Computed values

Formula  Symmetry  Case  measured  Theory  Remark  Result
wurtzite indium arsenide  #186  titanium at the indium position (Ti_In), site fraction 1/18  InAs (wurtzite, P63mc): band gap 0.44 eV (nanostructure, 300 K, polarized photocurrent spectroscopy)  DFT-HSE06  -  calculated largest gap near E_F 0.637 eV
KDP-type H6AsNO4  -  tin at the arsenic position (Sn_As), site fraction 1/4  -  r2SCAN+D3(BJ)  -  calculated largest gap near E_F 4.109 eV; calculated E_LUMO − E_HOMO 0.000 eV
hexagonal SrZnOTe  #186  neutral vacant strontium site (Va_Sr), 32-atom host supercell  -  DFT-HSE06  doubtful: the k-mesh, or the interpolation on it, may be too coarse  calculated largest gap near E_F 2.798 eV; total magnetic moment per cell 0.000 μ_B; max. atomic spin moment m_s 0.000 μ_B
orthorhombic indium monosulfide (InS)  #58  -  band gap 1.9 eV (single crystal, 300 K, optical measurements)  DFT-HSE06  -  calculated largest gap near E_F 2.183 eV; calculated E_LUMO − E_HOMO 2.183 eV
trigonal Cs2ThI6  #164  bromine at the iodine position (Br_I), site fraction 1/18  -  CAM-B3LYP  -  calculated largest gap near E_F 6.958 eV; calculated E_LUMO − E_HOMO 6.958 eV
orthorhombic Cs4AuBr3  #65  tellurium at the bromine position (Te_Br) (site 1 of 2), site fraction 1/12  -  r2SCAN+D3(BJ)-ATM  -  calculated largest gap near E_F 2.650 eV; calculated E_LUMO − E_HOMO 0.459 eV
orthorhombic TaVO5  #62  bismuth at the vanadium position (Bi_V), site fraction 1/4  -  DFT-HSE06  -  calculated largest gap near E_F 3.214 eV; calculated E_LUMO − E_HOMO 3.214 eV
SiC  P3m1  Br substituting for C (site 5 of 5), 1 in 20  undoped SiC (2H, P63mc): band gap 3.3 eV (indirect)  GFN1-xTB (tight binding)  -  calculated largest gap near E_F 0.509 eV; calculated E_LUMO − E_HOMO 0.000 eV
tetragonal ordered Mg0.5Zn0.5S  #115  neutral helium in an interstitial position (He_i), 32-atom simulation cell, +1.5% equibiaxial strain parallel to (001)  -  GW (G0W0@r2SCAN)  -  calculated largest gap near E_F 4.174 eV; calculated E_LUMO − E_HOMO 4.174 eV
tetragonal LiSr2CuO4  #123  -  -  PBE0-1/3  -  calculated largest gap near E_F 3.284 eV; calculated E_LUMO − E_HOMO 3.284 eV